At the r2SCAN level, LaZr2 in Cmcm shows an enthalpy of formation of 0.11 eV atom⁻¹.
According to r2SCAN, Sc7O3N4 in R3 has an enthalpy of formation of -2.70 eV atom⁻¹.
At the r2SCAN level, Cu3Ba2O6 in P2/m shows an enthalpy of formation of -1.61 eV atom⁻¹.
At the r2SCAN level, Ni2Mg3Y2 in C2/m shows an enthalpy of formation of -0.23 eV atom⁻¹.
According to optB88-vdW, SrSi2 in P63mc has an enthalpy of formation of -0.39 eV atom⁻¹. In experiments on SrSi2 (I41/amd), the formation enthalpy is -120.9 kJ/mol (298 K, Knudsen effusion mass spectrometry and weight loss).
According to r2SCAN, Zr3Ir2PdZnGa2 in Amm2 has an enthalpy of formation of -0.86 eV atom⁻¹.
According to r²SCAN+U, ZnV7O17 in C2/m has an enthalpy of formation of -2.31 eV atom⁻¹.
According to r2SCAN, Rb2Na2InTi4SbTe8 in Cm has an enthalpy of formation of -0.88 eV atom⁻¹.
According to r2SCAN, AlRbS2 in Ama2 has an enthalpy of formation of -1.51 eV atom⁻¹.
At the r2SCAN level, Cu6GaO8 in Fm-3m shows an enthalpy of formation of -0.90 eV atom⁻¹.
According to SevenNet-l3i5 (machine-learned potential), Sr2AlTaO6 in P4/mmm (started as P4/mmm (form 1)) has an enthalpy of formation of -3.03 eV atom⁻¹.
According to r2SCAN, SnPt3Tl2S6 in P-3m1 has an enthalpy of formation of -0.60 eV atom⁻¹.
According to r2SCAN, Pt5LaGe2 in Immm has an enthalpy of formation of -0.77 eV atom⁻¹.
At the r²SCAN+rVV10 level, C6H8ClNO2 in P21/c shows an enthalpy of formation of -0.38 eV atom⁻¹.
At the r2SCAN level, PdFe2 in Fd-3m shows an enthalpy of formation of -0.01 eV atom⁻¹.
At the r²SCAN+rVV10 level, Si3As2S3 in C2 shows an enthalpy of formation of -0.42 eV atom⁻¹.
At the AM05 level, BiIn3ZnTe4 in P1 (remark: doubtful: it includes the strain energy of another functional's geometry) shows an enthalpy of formation of -0.25 eV atom⁻¹.
According to r2SCAN, W3Ta2Ti in P4/mmm has an enthalpy of formation of -0.01 eV atom⁻¹.
According to r2SCAN, CoNaRb2H6 in Fm-3m has an enthalpy of formation of -0.26 eV atom⁻¹.
According to LDA, Ti2LaO6 in I-42m has an enthalpy of formation of -3.21 eV atom⁻¹.
At the r2SCAN level, Ag3SnF7 in Cm shows an enthalpy of formation of -1.87 eV atom⁻¹.
According to r2SCAN, PuPdSrO6 in P-31c has an enthalpy of formation of -2.09 eV atom⁻¹.
According to r²SCANh, RbPb2Br5 in I4/mcm has an enthalpy of formation of -1.35 eV atom⁻¹.
According to PBEsol, ZnPt2Sc in P4/mmm has an enthalpy of formation of -0.95 eV atom⁻¹.
At the r²SCAN+rVV10 level, LiNaKI3 in P21/m shows an enthalpy of formation of -1.49 eV atom⁻¹.
According to r2SCAN, AlCuPd3 in Cmcm has an enthalpy of formation of -0.57 eV atom⁻¹.
According to r2SCAN, In2MgBaGe in Imm2 has an enthalpy of formation of -0.47 eV atom⁻¹.
According to r2SCAN, GaPd3Ni in C2/m has an enthalpy of formation of -0.32 eV atom⁻¹.
At the r2SCAN level, InAc3Rb4O8 in R-3m shows an enthalpy of formation of -2.42 eV atom⁻¹.
According to r2SCAN, CaMoB4 in P6/mmm has an enthalpy of formation of -0.39 eV atom⁻¹.
According to r2SCAN, MnBiCa2O6 in P21/c has an enthalpy of formation of -2.27 eV atom⁻¹.
According to r2SCAN, Th2CdP2O2 in P-4m2 has an enthalpy of formation of -2.37 eV atom⁻¹.